DFT results

La2CrPd3As4 (P-4m2) by r2SCAN → volume 19.9 Å³/atom
PdPtGe (P4/nmm) by r2SCAN → volume 15.9 Å³/atom
TaAu₃ (Pmmn) by r2SCAN → volume 17.3 Å³/atom
MgMn₄Ge₃ (P3̄1m) by r2SCAN → volume 15.9 Å³/atom
Ac₂Ge₂O₇ (P1) by r2SCAN → volume 15.3 Å³/atom
Li₃SmY₂S₆ (C2/m) by r2SCAN → volume 20.8 Å³/atom
NaCeAuSe₃ (P2₁/m) by r2SCAN+rVV10 → volume 25.5 Å³/atom
TaMoCr₂C₂ (Pm) by PBEsol → volume 11.3 Å³/atom
VAg3Cu2 (P4/mmm) by HSE06 (remark: not the ground state; doubtful) → volume 15.0 Å³/atom
CoAu7 (Fm-3m) by r2SCAN (remark: not the ground state) → volume 17.0 Å³/atom
Sr₃Au₃Al₂ (Cmcm) by r2SCAN → volume 25.8 Å³/atom
CsSnSb (R3m) by r2SCAN → volume 42.1 Å³/atom
AlBNP (P3m1), at 15 GPa by LDA → volume 10.4 Å³/atom
Rh₇Ge (Pmm2) by MACE-MPA-0 (machine-learned potential) → volume 14.1 Å³/atom
In₂GaN₃ (P3̄m1), +1.5% uniaxial strain along [0001] by PET-OMat-S+D3(BJ) (machine-learned potential) → volume 11.8 Å³/atom
YScMgAl (F4̄3m) by r2SCAN → volume 22.9 Å³/atom
KTl3Mo2O8 (P-3m1) by r2SCAN → volume 19.3 Å³/atom
In₄Ga₂P₃As₃ (P3m1), at 3 GPa by r2SCAN → volume 24.2 Å³/atom
HgGe2I4 (R-3m) by r2SCAN+rVV10 → volume 35.7 Å³/atom
MgY₂Ni₉ (R3m), -0.75% biaxial strain in the (10-10) plane by SevenNet-0 (machine-learned potential) → volume 13.8 Å³/atom
Rb₃KI₄ (Cmmm), -1% biaxial strain in the (001) plane by MACE-MPA-0 (machine-learned potential) → volume 49.8 Å³/atom
In₂Se (P3̄m1), -1.5% biaxial strain in the (11-20) plane by TM → volume 25.2 Å³/atom
ZrTi₂Ru₃ (P4/mmm) by r2SCAN → volume 15.4 Å³/atom
AuSn (Pm3̄m) by r2SCAN → volume 21.8 Å³/atom; vs experimental value: AuSn (P63/mmc): volume = 22.35 Å³/atom (diffraction)